Within DFT (r2SCAN), a neutral v$_\text{Os}$ center in OsNb$_{2}$B$_{2}$ (space group P4/mnc, No. 128) (Os-rich) is found to have a formation energy without structural relaxation of 2.49 eV and a ΔM$_{tot}$ of 0.0 μ_B.

SnCd$_{3}$Rb$_{2}$As$_{4}$ (space group Cm, No. 8) was studied in r²SCAN+rVV10, where its G equals 20.3 GPa and its Young modulus equals 51 GPa.

Within DFT (r2SCAN), In$_{2}$AuSc$_{3}$ (space group P4/mmm, No. 123) is found to have a closest Sc–Au contact distance of 2.91 angstrom and a closest Sc–In contact distance of 3.11 angstrom.

Sn$_{3}$PtSc$_{3}$ (space group C2/m, No. 12) was studied in DFT (r2SCAN), where its reflectivity (450 nm) equals 46 %, its reflectivity (550 nm) equals 48 %, its reflectivity (633 nm) equals 47 % and its reflectivity (650 nm) equals 47 %.

Within DFT (r2SCAN), A15 IrV$_{3}$ is found to have a volume of 13.4 Å³/atom. In the lab, it shows a volume of 13.70 Å³/atom (diffraction).

Within r²SCAN with HSE06 band edges, interstitial Zr in cubic BaZrO3 (space group Pm-3m) (in the growth that favours it most) (remark: further charges may be stable) is found to have a defect formation energy ΔH$_{D}$,q (q = +4, E$_{F}$ = E$_{V}$) of -8.61 eV, a defect formation energy ΔH$_{D}$,q (q = +3, E$_{F}$ = E$_{V}$) of -4.79 eV, a defect formation energy ΔH$_{D}$,q (q = 0, E$_{F}$ = E$_{V}$) of 7.03 eV and a defect formation energy ΔH$_{D}$,q (q = -1, E$_{F}$ = E$_{V}$) of 11.31 eV.

A v$_\text{Ca}$ center in TiCaTeO$_{6}$ (space group P312, No. 149) was studied in r²SCAN with HSE06 band edges (remark: further charges may be stable), where its E$_{ZPL}$ (electron capture, initial charge +2) equals 2.47 eV and its configuration-coordinate crossing-point barrier for electron capture by the +2 charge state equals 0.02 eV.

Ru2HfSi (space group Fm-3m) (at 600 K) was studied in DFT (r2SCAN), where its 50% thermal conductivity accumulation frequency equals 103 cm⁻¹ and its 90% thermal conductivity accumulation frequency equals 215 cm⁻¹.

Within DFT (r2SCAN), AuHfN (space group Pmmn) is found to have an unscreened Drude plasma energy of 4.16 eV, a smallest principal Drude plasma energy ħω_p of 2.13 eV, a first (lowest) plasmon energy of 13.98 eV, a localised surface plasmon Q factor (−ε$_{1}$/ε$_{2}$) for 633 nm light of 0.09 and a total solar absorptance of an opaque surface of 51 %.

Within DFT (r2SCAN), Pt$_{3}$Y$_{2}$GeSi$_{4}$ (space group P-4m2, No. 115) is found to have an E$_{form}$ of -0.96 eV/atom.

Within DFT (LDA), yttrium tritelluride (space group Cmcm, No. 63) is found to have an E$_{form}$ of -0.98 eV/atom.

Within r²SCAN+rVV10, Bi(0001) on Ta-ended TaN(0001) (tungsten carbide structure) is found to have an ideal work of separation of 1.71 J m-2, a metal–substrate work of adhesion W$_{a}$ (not exceeding 2σ_metal) of 0.622 J m-2, an equilibrium contact angle of 0 deg and a film–substrate separation of 2.59 angstrom.

CaYSb (space group P4/nmm) was studied in DFT (PBEsol) (remark: doubtful), where its phonon-limited basal-plane resistivity at 300 K equals 118.5 μΩ cm, its c-axis resistivity due to electron-phonon scattering at 300 K equals 212.2 μΩ cm, its electron-phonon coupling strength λ equals 1.026 and its electron mean free path at 300 K equals 4.794 nm.

Within DFT (r2SCAN), InSc$_{2}$IO$_{8}$ (space group Cmmm, No. 65) is found to have a CBM effective mass of 0.56 m_e.

Within DFT (r2SCAN), titania (space group Pnma, No. 62) is found to have a volume of 10.8 Å³/atom. Measurements on TiO2 (P42/mnm) find a volume of 10.41 Å³/atom (diffraction).

Within DFT (PBEsol), MoAl$_{2}$SrBa$_{2}$O$_{9}$ (space group P-3m1, No. 164) is found to have a static relative permittivity of 30.1.

Within DFT (r2SCAN), LiTlBa$_{2}$Mg$_{4}$Cr$_{2}$O$_{24}$P$_{4}$ (space group R3, No. 146) is found to have a volume of 12.5 Å³/atom.

Within DFT (r2SCAN), AuVZr$_{2}$N (space group P4/mmm, No. 123) is found to have a G of 97.0 GPa, a Young modulus of 246 GPa, a Poisson's coefficient ν of 0.27, a theoretical density of 9.21 g/cc, a bulk modulus of elasticity of 174 GPa and a universal anisotropy index (5G_V/G$_{R}$ + K$_{V}$/K$_{R}$ − 6) of 0.18.

Within DFT (r2SCAN), Ti$_{3}$Al$_{2}$Si$_{2}$O$_{13}$ (space group P31m, No. 157) is found to have a volume of 11.0 Å³/atom.

TiZr$_{2}$Si$_{2}$ (space group P4/mbm, No. 127) was studied in DFT (r2SCAN), where its volume equals 17.8 Å³/atom.

Within r²SCAN+rVV10, Ti$_{4}$MgCaO$_{10}$ (space group Amm2, No. 38) (remark: doubtful: it includes the strain energy of another functional's geometry) is found to have an E$_{form}$ of -3.26 eV/atom.

Ru$_{2}$ScSb (space group Fm-3m, No. 225) was studied in DFT (r2SCAN), where its total solar absorptance of an opaque surface equals 50 %, its T$_{vis}$ of a 10 nm film equals 17 % and its absorptive part ε$_{2}$ of the interband dielectric function averaged from 800 to 2500 nm equals 11.

Within HSEsol, ZnCdMgTe$_{3}$ (space group R3m, No. 160) is found to have a theoretical VBM–CBM gap of 1.93 eV.

SnAg$_{5}$ (space group C2, No. 5) (-1% biaxial strain in the (100) plane) was studied in DFT (r2SCAN), where its lattice parameter a equals 8.963 angstrom, its lattice constant b equals 5.053 angstrom, its c lattice constant equals 5.625 angstrom, its theoretical density equals 10.06 g/cc, its ⟨d$_{NN}$⟩ equals 2.918 angstrom and its shortest bond length from Sn to its first coordination sphere equals 2.928 angstrom.

CaLiGe$_{2}$ (space group Pnma, No. 62) was studied in DFT (r2SCAN), where its main component V$_{zz}$ of the EFG tensor at Li equals -0.06 ×10²¹ V/m², its EFG asymmetry (Li) equals 0.79, its unsigned quadrupole coupling constant (QCC) of Li equals 0.054 MHz, its highest zero-field quadrupole resonance frequency of the Li nuclei equals 0.030 MHz, its main component V$_{zz}$ of the EFG tensor at Ca equals -1.78 ×10²¹ V/m² and its EFG asymmetry (Ca) equals 0.98.

β-Y$_{2}$NCl$_{3}$ was studied in DFT (r2SCAN), where its closest Y–N contact distance equals 2.23 angstrom and its closest Y–Cl contact distance equals 2.74 angstrom.

NaNbS2 (space group P-6m2) (-3% biaxial strain in the (0001) plane, other dimensions held) was studied in DFT (r2SCAN), where its directional harmonic mean hole mass ⟨1/m$_{h}$*⟩⁻¹ equals 0.705 m_e, its energy difference ΔE with respect to the unstrained lattice equals 24.32 meV per atom and its direction-averaged in-plane stress σ$_{ip}$ (positive for tension) equals -7.691 GPa.

PaNiBa$_{2}$O$_{6}$ (space group Fm-3m, No. 225) was studied in hybrid DFT (HSE06), where its theoretical spin-resolved band gap (one channel) equals 5.16 eV.

Within hybrid DFT (HSE06), the Sb$_\text{Si}$–S$_\text{Si}$ center in silicon is found to have a (+/0) charge transition level above the VBM of 1.06 eV and a (+/0) charge transition level below the CBM of 0.09 eV.

Electron carriers in monoclinic TaBiBa$_{2}$O$_{6}$ was studied in r²SCAN + SOC, where its Seebeck coefficient S at T = 600 K and doping concentration 1e+18 cm⁻³ equals -569 uV/K, its Seebeck coefficient S at T = 600 K and doping concentration 1e+19 cm⁻³ equals -376 uV/K, its Seebeck coefficient S at T = 600 K and doping concentration 1e+20 cm⁻³ equals -211 uV/K and its Seebeck coefficient S at T = 600 K and doping concentration 1e+21 cm⁻³ equals -94 uV/K.

Within DFT (r2SCAN), GaY$_{2}$SbO$_{7}$ (space group Imma, No. 74) (at 300 K) is found to have a frequency at 50% cumulative lattice thermal conductivity for 100 nm grains of 81 cm⁻¹ and a frequency at 90% cumulative lattice thermal conductivity for 100 nm grains of 327 cm⁻¹.

Within DFT (r2SCAN), AlMgON (space group Pca2$_{1}$, No. 29) is found to have a dimensionless Fröhlich coupling strength for electrons of 0.995, a polaron binding energy for electrons of 99 meV, an electron polaron mass of 0.40 m_e, a dimensionless Fröhlich hole–phonon coupling constant of 2.77, a polaronic binding energy of a hole of 282 meV and a mean longitudinal optical phonon energy of 98 meV.